crystal	symmetry	system	theory	atomic volume [A^3/atom]	observed
Bi16 Ca1 Ni7 O48	C2/m	-	r2SCAN+U	13	-
Ga9 Sn1 Y2	P4/mmm	-	r2SCAN	20	-
S2 Te4 W3	P3m1	-	r2SCAN+rVV10	24	-
Mg2 S1 Te1	I-42d	under 1 GPa pressure	PBEsol	27	-
C11H7Co2N3O7	P-1	-	r2SCAN+rVV10	10	-
Ge2 Y1	I4_1/amd	-	WC	21	-
SnSbAs2	Cm	-	r2SCAN+rVV10	25	-
Co1 In6 Y2	Cmmm	-	r2SCAN	24	-
Ba1 Ga2 Sn1	Pnma	-	r2SCAN	27	-
cadmium tetrabromoaluminate (CdAl2Br8)	C2/m	-	r2SCAN+rVV10	31	-
Ba1 Bi1 O6 P1	P312	-	MACE-MPA-0 (machine-learned potential)	15	-
In1 Sn1	C2/m	-	SevenNet-l3i5 (machine-learned potential)	28	-
Ba1 In1 Rh1 Sn1	R3m	-	r2SCAN	29	-
Ti4Ta5Nb4	C2/m	-	r2SCAN	18	-
Bi1 Li1 O6 Si2	C2/c	-	r2SCAN	13	-
C2 Co2 Lu1 Y1	P-4m2	-	r2SCAN	15	-
LiInP2O7	P21	-	r2SCAN	13	-
Cl8 K2 Zn3	C2/m	-	r2SCAN+rVV10	27	-
emplectite (BiCuS2)	-	-	HSE06+D3	21	volume = 21.85 Å³/atom (diffraction)
Mo1 Nb2 Zn1	P4/mmm	under uniaxial strain of -2.25% in the [110] direction	PET-OMat-S (machine-learned potential)	17	-
K4AuHCl2	P2/m	-	r2SCAN+rVV10	30	-
O6 Ra2 Sn1 Zr1	Fm-3m	-	PET-MAD-S 1.6 (machine-learned potential)	15	-
Pt1 Rh4 V1	Cmmm	-	r2SCAN	14	-
In6 Sr1 Y1	P4/mmm	-	r2SCAN	26	-